According to r²SCAN, tetragonal VNi6Zn (space group #123) has an imaginary part of the interband dielectric function at 0.5 eV of 43, an imaginary part of the interband dielectric function at 0.75 eV of 86, an imaginary part of the interband dielectric function at 1 eV of 66, an imaginary part of the interband dielectric function at 1.25 eV of 60, an imaginary part of the interband dielectric function at 1.5 eV of 73 and an imaginary part of the interband dielectric function at 2 eV of 37.
According to r²SCAN, C on N's site next to a vacancy of B in BN (space group F-43m) (remark: C_N–v_B(-3) may not be converged; C_N–v_B can rearrange into a lower defect) has a (3-/2-) level relative to the valence band maximum of 3.70 eV.
At the r2SCAN+rVV10 with HSE06 band edges level, the orthorhombic PdS2 (001)/monoclinic As2Te3 (001) heterojunction shows a valence band offset Ev(PdS2) − Ev(As2Te3) of -0.328 eV and a conduction band offset Ec(PdS2) − Ec(As2Te3) of -0.0878 eV.
According to r²SCAN, cubic ordered AgBr0.75I0.25 (space group #221) has a theoretical E_gap of 1.13 eV. In the lab, AgBr0.75I0.25 (alloy, Fm-3m) shows a band gap of 2.45 eV (4.2 K, analysis of the indirect optical absorption edge).
According to r²SCAN, Y3Zn3Ga (space group Imm2) has a C44 of 54.8 GPa, a C55 of 40.8 GPa and a C66 of 56.3 GPa.
According to r2SCAN+rVV10, triclinic C7H7N13O7 (space group #2) has an effective hole mass 3° away from the [1−1−1] direction of 1.3 m0, an effective hole mass 20° away from the [110] direction of 19 m0 and an effective hole mass 8° away from the [1−11] direction of 35 m0.
According to r²SCAN, rhombohedral ordered Ba0.6Sr0.4 (space group #166) has an avg. Bader charge (Ba) of 0.23 e and an avg. Bader charge (Sr) of -0.33 e.
According to r²SCAN, monoclinic Sr3Ga4Sn2 (space group #12) has a Sr 4d PDOS at EF (states/eV/Sr atom) of 0.35, a Ga 4s PDOS at EF (states/eV/Ga atom) of 0.017, a Ga 4p PDOS at EF (states/eV/Ga atom) of 0.21, a Sn 5s PDOS at EF (states/eV/Sn atom) of 0.009 and a Sn 5p PDOS at EF (states/eV/Sn atom) of 0.14.
According to r2SCAN+rVV10, tetragonal ordered Ca4Sb2.5As0.5 (space group #82) has a ρλ along the worst axis of 42.1 ×10⁻¹⁶ Ω m².
According to PBEsol, hexagonal ScInS2 (space group #194) (-0.5% biaxial strain in the (10-10) plane) has a cell volume per atom of 21.2 A^3/atom.
At the r2SCAN+rVV10 level, triclinic MnPtSe4 (space group #2) shows a GH of 23.66 GPa, a Young's modulus (Voigt–Reuss–Hill average) of 59.80 GPa, an ω_max(Γ) of the simulation cell of 278.9 cm⁻¹, a largest single-site spin moment (m_max) of 3.381 Bohr magnetons and a VRH Poisson's ratio of 0.264.
According to r2SCAN+rVV10, RbUTeSe (space group R3m) has a cell volume per atom of 35.7 A^3/atom.